Calculated properties

We ran r2SCAN on SnVTi (P3̄m1) (NM calculation) and found that its computed band gap is 0.00 eV.
We ran PBEsol on NbW2CN2 (P-6m2) and found that its lowest optical phonon at the zone centre (negative if imaginary) is 142.5 cm⁻¹, its resistivity from phonons at 300 K (in the basal plane) is 14.85 μΩ cm, its resistivity from phonons at 300 K (along c) is 15.59 μΩ cm, its electron-phonon coupling constant λ is 0.330 and its electrons' mean free path at 300 K is 9.164 nm.
We ran PBEsol on K3NaI4 (Pm-3m) and found that its bulk modulus is 13 GPa.
We ran r2SCAN on Heusler GaZrNi₂ (Fm3̄m) and found that its net moment is 0.00 μB per atom.
We ran PET-OMAD-S (machine-learned potential) on NbHf₂CN₂ (I4mm) and found that its energy of formation is -1.44 eV per atom.
In the lab, SnS2 (P-3m1) shows a band gap of 2.29 eV (300 K, piezoreflectance). When SnS2 (R-3m) is calculated with HSE06+D3, the computed band gap is 2.16 eV.
When LiCaF3 (Pnma) is calculated with HSE06, the computed least direct gap is 10.38 eV.
We ran r2SCAN+U on Ti₂Ni₃O₈ (C2/m) and found that its volume is 11.0 Å³ per atom.
We ran r2SCAN on Co5Pd (R32) and found that its energy of formation is 0.07 eV per atom.
When Hf2Ge (I4/mcm) (+1.5% biaxial strain in the (001) plane) is calculated with PW91, the density of states within about 0.2 eV of the Fermi level is 0.400 states/eV per atom.
We ran r2SCAN on TcMnO₄ (Pnc2) and found that its density is 6.03 g/cm³, its energy above competing phases is 26 meV/atom and its cohesive energy is 5.29 eV/atom.
We ran PBEsol on Mo₃Zn₂Li₂N₆ (P3m1) and found that its density is 7.09 g/cm³.
We ran r2SCAN, averaged at 300 K on lithium magnesium borate (C2/c) and found that its mean hole mass is 3.88 mₑ.
We ran HSE06 on HgBiAgI₆ (P312) and found that its computed band gap is 0.87 eV.
We ran PBE on CuAuI4 (P2/c) and found that its volume is 40.0 Å³ per atom.
We ran r2SCAN on Sc3Co2Al4 (P-6) and found that its volume is 16.4 Å³ per atom.